Simulation summary

Zr$_2$RhAu$_3$ in No. 99 by r²SCAN -> unscreened plasma energy of free electrons 3.27 eV, least unscreened plasma energy over polarisations 2.28 eV, lowest plasmon 12.11 eV, sunlight absorbed by an opaque piece 51 %, daylight through a 10 nm film 21 %, width of hyperbolic range 0.00 eV
PtCu in C2 by GGA-PBEsol -> volume 13.4 Å³ per atom
Nb$_9$VO$_{25}$ in No. 82, missing O atom ($\mathrm{Va_{O}}$), at (0.18, 0.78, 0.01), Wyckoff 8g, synthesis conditions most conducive to this defect by r2SCAN with HSE06 band edges (remark: further charges may be stable; By its imaginary polar vibration the perfect crystal would distort at 0 K, and these numbers are for the undistorted form) -> formation energy with Fermi level in mid gap -1.15 eV
L10 MnGa in P4/mmm by GGA-PBEsol -> plasma energy (carriers by spin, each) 2.7 eV, states at Fermi level (carriers by spin, each) 0.22 per eV per atom, electron phonon coupling lambda (carriers by spin, each) 0.25, transport electron phonon coupling (carriers by spin, each) 0.25
Cd[B(OH)4]2·2H2O in P2/c by r2SCAN+rVV10 shifted to the HSE06 gap -> onset of direct absorption at 1 per μm 6.83 eV, calculated onset above band gap 0.33 eV, onset of direct absorption at 10 per μm 7.57 eV, direct absorption at 589 nm 0.00 per μm, efficiency of an ideal solar cell 0.5 μm thick by direct absorption 0.0 %
Mn$_3$Fe(PO$_4$)$_6$ in No. 146 by r2SCAN+U -> states at the Fermi level 0.37 per eV per atom
MgCO3 in Pnma by r2SCAN + SOC -> valence spin splitting 0.00 meV, valence spin splitting coefficient α 0.00 eV Å, conduction spin splitting 0.00 meV, conduction spin splitting coefficient α 0.00 eV Å
Li1 Rb2 S4 U1 in P2/m by r2SCAN+rVV10 shifted to the HSE06 gap -> calculated onset above band gap 0.36 eV, onset of direct absorption at 10 per μm 3.35 eV, direct absorption at 589 nm 0.00 per μm, efficiency of an ideal solar cell 0.5 μm thick by direct absorption 7.2 %
MoSSe/WTeS bilayer by HSE06 with r2SCAN's spin-orbit shift -> calculated lower sheet's gap 1.65 eV, calculated upper sheet's gap 1.94 eV
C$_6$H$_8$ClNO in No. 14 by r2SCAN+rVV10 -> mean Bader charge (C) 0.12 e, mean Bader charge (H) 0.30 e, mean Bader charge (O) -1.21 e, mean Bader charge (N) -1.17 e, mean Bader charge (Cl) -0.77 e
Ba$_2$Mn$_2$Be$_2$As$_2$Te$_3$ in No. 119 by r2SCAN+rVV10 -> density 5.60 g/cm³, energy above competing phases 84 meV/atom, cohesive energy 3.92 eV/atom
Zr$_4$AlGe in No. 97 by r²SCAN -> plasma frequency 3.17 eV, rms Fermi velocity 3.22 ×10⁵ m/s, resistivity times mean free path 16.5 ×10⁻¹⁶ Ω m², lowest plasma frequency 3.14 eV, highest plasma frequency 3.25 eV, resistivity times mean free path along best axis 16.5 ×10⁻¹⁶ Ω m²
B1 lead monotelluride by revTPSS -> calculated least direct gap 0.82 eV; vs lab value: smallest direct gap 0.32 eV (rocksalt, 300 K, direct)
BaHfIr in No. 129 by r²SCAN -> field gradient Vzz (Ba) 2.43 ×10²¹ V/m², field gradient's asymmetry (Ba) 0.00, quadrupole coupling size (Ba) 13.9 MHz, highest NQR line (Ba) 6.94 MHz, field gradient's asymmetry (Hf) 0.00
V$_2$IrPd in No. 123 by r²SCAN -> plasma frequency 4.52 eV, rms Fermi velocity 3.86 ×10⁵ m/s, resistivity times mean free path 11.0 ×10⁻¹⁶ Ω m², lowest plasma frequency 3.95 eV, highest plasma frequency 4.78 eV, resistivity times mean free path along best axis 9.78 ×10⁻¹⁶ Ω m²
ordered Cd$_{0.2}$Zn$_{0.8}$S$_{0.4}$Te$_{0.6}$ in No. 160 by HSE -> calculated band gap 1.33 eV
Ba2BiPdO6 in C2/m by r²SCAN -> Curie Weiss temperature -62 K
sanmartinite (zinc tungsten oxide), Pt-for-Zn substitution ($\mathrm{Pt_{Zn}}$), 1 out of 4 by r²SCAN -> lattice constant a 4.699 Å, lattice constant b 5.815 Å, lattice constant c 4.925 Å, mean distance from the doped site to its 6 nearest neighbours 2.146 Å, change in volume per atom 2.317 %
Ba$_2$Y$_2$O$_5$ in No. 12, Mg-for-Y substitution ($\mathrm{Mg_{Y}}$) by HSE -> transition level above valence band (+1/-1) 0.94 eV, transition level below conduction band (+1/-1) 3.41 eV
β-caesium sulphate, Na-for-Cs substitution ($\mathrm{Na_{Cs}}$), 4c site at fractional coordinates (0.01, 0.25, 0.2), growth optimized for forming this defect by r2SCAN with HSE06 band edges -> formation energy with Fermi level in mid gap 0.54 eV
Ni$_2$Mn$_3$O$_8$ in No. 12 by r2SCAN+U -> bulk over shear modulus 1.95, longitudinal sound speed 7.10 km/s, transverse sound speed 3.92 km/s, mean sound speed 4.37 km/s, Debye temperature 604 K, minimum lattice thermal conductivity 1.8 W/(m K)
WIr$_2$Ni in No. 139 by SCAN -> calculated band gap 0.00 eV
MgSb in No. 61 by HSE -> calculated band gap 1.32 eV
NaBrO4·H2O in C2/c by r²SCAN -> elastic constant (C46) 1.1 GPa
Fe1 Mg1 O10 Si4 in P4/ncc by r2SCAN+U -> distance to the next valence band of its spin 0.00 eV, distance to the valence top of the other spin 0.42 eV
Ca4SnBi2 in C2/m by r2SCAN+rVV10 -> nearest neighbours (Ca–Sn) 3.08 Å, nearest neighbours (Ca–Bi) 3.24 Å
Cs3Bi2Cl9 in P-3m1 by r2SCAN+rVV10 -> mean Bader charge (Cs) 0.89 e, mean Bader charge (Bi) 1.71 e, mean Bader charge (Cl) -0.68 e
Ti$_4$TaAg$_3$Al$_2$ in No. 99 by SCAN -> density of states within about 0.2 eV of the Fermi level 0.963 states/eV per atom
LaIrSbO$_6$ in No. 149 by r²SCAN -> magnetisation 0.093 T
tetragonal moly disilicide by HSE -> elastic constant C33 556 GPa, elastic constant C44 222 GPa, elastic constant C66 211 GPa; vs lab value: C33 514.5 GPa, C44 207 GPa (C11b, single crystal, 0 K values), C66 193.6 GPa
cubic RbCdF3 in Pm-3m, electrons by r2SCAN + SOC -> Seebeck coefficient at 900 K (doping 1e+18 per cm³) -533 μV/K, Seebeck coefficient at 900 K (doping 1e+19 per cm³) -336 μV/K, Seebeck coefficient at 900 K (doping 1e+20 per cm³) -154 μV/K
ScZrCu$_2$ in No. 123 by r²SCAN -> magnetic moment 0.00 μB per atom